Zn$_2$RhGe [P6$_3$/mmc] | DFT-r2SCAN | shortest Rh–Ge bond length 2.39 Å | shortest Rh–Zn bond length 2.63 Å
Ga$_2$PtBa$_3$ [Pnma], neutral vacancy on the Ga sublattice | DFT-r2SCAN | total magnetic moment change ΔM upon vacancy formation 0.10 Bohr magnetons
Bi$_2$MnTe$_4$ (manganese bismuth telluride) [R$\bar{3}$m] | vdW-DF-cx | K$_0$ 37 GPa
pyrite-type platinum diantimonide | DFT-r2SCAN | absorptive part of the interband relative permittivity at 3 eV 28 | absorptive part of the interband relative permittivity at 5 eV 8.1
Co3Pt [I4/mmm] | r²SCAN with spin–orbit coupling | total spin magnetisation (μ₀M_spin) 1.50 T; vs lab value: Co3Pt (phase not stated): saturation magnetisation = 1.382 T
NiNb$_2$O$_6$ (nickel(II) niobate) [Pbcn] | DFT-PBE | V/N 11.4 Å³/atom; vs lab value: volume = 11.09 Å³/atom (diffraction)
Fe$_2$CaSiP [I4mm] | DFT-r2SCAN | elastic constant C$_{11}$ 185 GPa | elastic constant C$_{12}$ 77.3 GPa | elastic constant C$_{13}$ 65.1 GPa | elastic constant C$_{33}$ 208 GPa | elastic constant C$_{44}$ 81.9 GPa | elastic constant C$_{66}$ 82.1 GPa
CdMgSeS [P3m1] | r²SCAN+rVV10 | main component V$_{zz}$ of the EFG tensor at Mg 0.45 ×10²¹ V/m² | η of the EFG at Mg 0.00 | unsigned quadrupole coupling constant (QCC) of Mg 2.15 MHz | maximum magnesium nuclear quadrupole resonance (NQR) frequency 0.645 MHz | main component V$_{zz}$ of the EFG tensor at Cd -1.16 ×10²¹ V/m² | η of the EFG at Cd 0.00
Au2PdIn [F-43m] | DFT-r2SCAN | n(Au 5d) per atom summed over filled states 9.7 | E$_F$-referenced center of mass of the occupied Au 5d partial DOS -4.74 eV | n(Pd 4d) per atom summed over filled states 9.4 | E$_F$-referenced center of mass of the occupied Pd 4d partial DOS -2.72 eV | n(In 5s) per atom summed over filled states 1.2 | E$_F$-referenced center of mass of the occupied In 5s partial DOS -6.47 eV
Rb2NaCoH6 [P-3m1] | BEEF-vdW | enthalpy of formation -0.17 eV/atom
Sc$_3$CO$_2$ [Immm] | r²SCAN, for the best-conducting or the mean polarisation | lowest plasmon energy ħω_p (highest-conductivity or averaged polarization) 1.84 eV
RuVNb$_6$ [I4/mmm] | DFT-r2SCAN | K$_0$ 186 GPa